Computed values

[r²SCAN] Cs2NdHoO4 (space group P-3m1): electron DOS mass mde = 1.2 m_e, NC (300 K) = 3.3e+19 cm⁻³, energy separation to the next conduction band = 0.41 eV
[r2SCAN with HSE06 band edges] SbO(AsO4) (space group P212121), Sb on As's site: no. of unpaired e⁻ (charge +1) = 1, no. of unpaired e⁻ (charge 0) = 0.00
[HSE06] Al3GaIn2Sb6 (space group Pm), point defect V_Sb^0 (site 5 of 6), 24-atom cell: calculated energy gap between occupied and unoccupied states = 0.000 eV
[r²SCAN] Zr4TiN5 (space group I4/m): density of states at the Fermi energy = 0.37 per eV per atom
[r2SCAN + SOC] Ba2CaB2O6 (space group C2/m), n-type conduction: S at carrier concentration 1e+18 cm⁻³ and T = 300 K = -475 μV/K, S at carrier concentration 1e+19 cm⁻³ and T = 300 K = -280 μV/K, S at carrier concentration 1e+20 cm⁻³ and T = 300 K = -111 μV/K, S at carrier concentration 1e+21 cm⁻³ and T = 300 K = -28 μV/K
[HSE06] Al2CS (space group P-4m2), point defect Fe_Al: ε(+/0) − Ev = 0.42 eV, Ec − ε(+/0) = 0.77 eV
[r2SCAN+rVV10] K2TiSb2S6 (space group C2/m): energy separation between the two highest valence bands = 1.36 eV
[r²SCAN] AgIrHf4 (space group P4/mmm): Bader volume averaged over Hf sites = 17.7 Å³, Bader volume averaged over Ir sites = 23.8 Å³, Bader volume averaged over Ag sites = 23.2 Å³
[r2SCAN+rVV10] Al2MgSe4 (space group R-3m), at 300 K: κ_lat = 11 W/(m·K), lattice thermal conductivity κl in the absence of isotopic disorder = 12 W/(m·K), κL at 100 nm grain size = 6.8 W/(m·K), lattice thermal diffusivity = 7.2 mm²/s, CV/V = 1.57 MJ/(m³ K), heat-capacity-weighted phonon–phonon linewidth in per cent of frequency = 0.96
[SevenNet-l3i5 (machine-learned potential)] Pd2LuSi(1 0 0) (space group Pnma), 7.1 Å film: E_surf = 1.40 J m⁻²
[r²SCAN] Ta2LaBa3O9 (space group P-3m1): density of states at the Fermi energy = 0.26 per eV per atom
[r2SCAN+rVV10 shifted to the HSE06 gap] C12H18N2O3S (space group P-1): RI (long-wavelength limit) = 1.69, high-frequency relative permittivity = 2.84, n(589 nm) = 1.72, birefringence in the long-wavelength limit = 0.221, optical anisotropy Δn (589 nm) = 0.249, Abbe number = 31
[r²SCAN] Cu6ZrHf2 (space group P6/mmm): width of the hyperbolic region = 0.00 eV, average interband contribution to Im(ε) in the 800–2500 nm range = 47
[HSE06] InAu5F8 (space group I-4), on the lattice of Ag5InF8: calculated electronic band gap = 0.00 eV
[r²SCAN] PdAu9Ta12N10 (space group Pm): formation enthalpy = -0.84 eV/atom
[vdW-DF2] A15 AuTi3: magnetic moment = 0.00 μB per atom
[r²SCAN] Y3Mg3CuZn2 (space group P-62m): K0 = 61 GPa
[r²SCAN] Zr4GeC3 (space group P6_3/mmc): K0 = 183 GPa
[r²SCAN] Sn3ZnMg3 (space group Cmmm): ε1 at 633 nm = -19, imaginary permittivity ε″ at 633 nm = 12
[r2SCAN+U] ULiNa2Br6 (space group P2_1/c): volume = 29.3 Å³/atom
[SCAN+rVV10] PtMnSe3S (space group Pm) (remark: doubtful: the cell isn't fully relaxed): formation enthalpy = -0.58 eV/atom
[r²SCAN] LiSiBO4 (space group I-4) (remark: signs depend on the cell's orientation): 63 component of the linear electro-optic tensor r = -0.34 pm/V, 13 component of the linear electro-optic tensor r = -0.30 pm/V, 51 component of the linear electro-optic tensor r = -0.26 pm/V
[r2SCAN+rVV10] defect chalcopyrite In2HgTe4 (space group I-4): calculated electronic band gap = 0.96 eV; vs observed: band gap = 0.86 eV
[HSE06] NpP4S12(1 0 0) (space group I4_1/a), outermost layer PS, subsurface S, from the bulk band edges: conduction band minimum below the vacuum level = 4.83 eV
[r2SCAN+rVV10] amorphous Si–N (62 at.% Si and 38 at.% N, density 2.821 g/cm³) (remark: a learned potential made the glass): Young's modulus E = 192.055 GPa, average coordination number = 3.650, average distance between bonded atoms = 1.971 Å, energy of formation = -0.562 eV/atom, pressure = 1.534 GPa
[r2SCAN + SOC] CaSnI4 (space group C2/m): spin splitting ΔEVB = 0.00 meV, linear-in-k valence-band spin-splitting parameter = 0.00 eV Å, conduction-band spin splitting Δc = 0.00 meV, conduction band spin splitting parameter αc = 0.00 eV Å
[r2SCAN+rVV10] ScY3Sr3Se8 (space group R-3m): volume = 27.5 Å³/atom
[r2SCAN+rVV10 with HSE06 band edges] cubic Li2Te(111)/SnSe(100) [Pnma]: valence band step from SnSe to Li2Te = -0.330 eV, conduction band step from SnSe to Li2Te = 1.61 eV
[r²SCAN] Na2Ba3(CN2)4 (space group P21/c): volume = 15.5 Å³/atom
[r2SCAN+rVV10 with HSE06 band edges] Y2BaTe4 (space group Pnma), point defect Ba_i, in the growth that favours it most (remark: further charges may be stable): defect formation energy at mid-gap = 2.18 eV
[r²SCAN] Cs2Pb(TeO3)2 (space group R-3m): hole effective mass in the ab plane = 1.9 m_e, hole effective mass along the c axis = 31 m_e
[r2SCAN+rVV10] Mg3Cu2Cl8 (space group C2/m): hole density-of-states effective mass = 11 m_e, effective DOS Nv (T = 300 K) = 8.7e+20 cm⁻³, energy separation between the two highest valence bands = 0.01 eV